Calculated properties

Sb3Si gate electrode on a-Al2O3 by r2SCAN with HSE06 band edges (remark: a learned potential made the glass; doubtful) -> p-SBH 3.811 eV
RbSrBrCl2 in P4/mbm by r2SCAN+rVV10 shifted to the HSE06 gap -> zero-frequency electronic refractive index 1.63, high-frequency relative permittivity 2.64, real part of the complex refractive index at 589 nm 1.65, zero-frequency electronic birefringence Δn(0) 0.017, optical birefringence at 589 nm 0.019, Vd 43
Rh2 Sn4 Y3 in C2/m by r2SCAN -> DOS at the Fermi level 0.54 per eV per atom
KNbO3 in Pm-3m by optB86b-vdW -> enthalpy of formation -2.7 eV per atom [expt.: KNbO3 (orthorhombic perovskite, Amm2): formation enthalpy -1336 kJ/mol (powder, 298 K, oxide melt solution calorimetry with thermochemical cycle)]
Ru5IrGa6 in Immm by r2SCAN -> average net Bader charge per Ru atom -0.55 e, average net Bader charge per Ir atom -1.02 e, average net Bader charge per Ga atom 0.63 e
LiTiRhPb in F-43m by BLYP -> enthalpy of formation -0.4 eV per atom
LiNbO3-type ZnTiO3 in R3c by r2SCAN -> E_rel (reference: R-3 ordering, 25% unlike pairs) 25.72 meV per atom
beta1-K2UF6 by HSE06 -> theoretical Eg 3.5 eV
Fe1 La2 in Pnma by r2SCAN -> electron occupation of the 5d subshell per lanthanum atom 2.4, occupied La 5d band center relative to the Fermi level -1.38 eV, electron occupation of the 4f subshell per lanthanum atom 0.2, occupied La 4f band center relative to the Fermi level -1.09 eV, electron occupation of the 3d subshell per iron atom 6.7, occupied Fe 3d band center relative to the Fermi level -2.37 eV
Ag4 La1 Mg2 Y1 in R-3m by r2SCAN -> enthalpy of formation -0.3 eV per atom
Mn1 Pt2 Sn4 in R-3m by r2SCAN -> electron occupation of the 3d subshell per manganese atom 5.5, occupied Mn 3d band center relative to the Fermi level -3.38 eV, electron occupation of the 5d subshell per platinum atom 9.0, occupied Pt 5d band center relative to the Fermi level -4.08 eV, electron occupation of the 5s subshell per tin atom 1.5, occupied Sn 5s band center relative to the Fermi level -7.59 eV
Ag1 Ga2 Y3 in P4/mmm by r2SCAN+D3(BJ) -> D(E) averaged from about 0.2 eV below to about 0.2 eV above EF 0.600 states/eV per atom
(Al2O3)0.709(P2O5)0.109(SiO2)0.182 glass by r2SCAN+rVV10 (remark: a learned potential made the glass; this method failed its lab check; its conductivities tend to be low) -> Allen-Feldman thermal conductivity at 600 K 1.46 W/mK
Ca2IrSn2 in C2/m by r2SCAN -> bare conduction-electron plasma energy Ep 3.36 eV, minimum unscreened ħω_p over polarizations 2.28 eV, lowest plasmon energy ħω_pl 13.17 eV, opaque-surface solar absorptance α_sol 50 %, T_vis of a 10 nm film 34 %, bandwidth of hyperbolic dispersion 0.00 eV
NiCu in C2/m by r2SCAN with spin–orbit coupling -> Ni orbital moment for magnetization along the b axis 0.040 Bohr magnetons
CsTmMo2O8 in P-3m1 by r2SCAN -> hole eff. mass (ab plane) 4.1 m_0, effective hole mass along the crystallographic c axis 4.8 m_0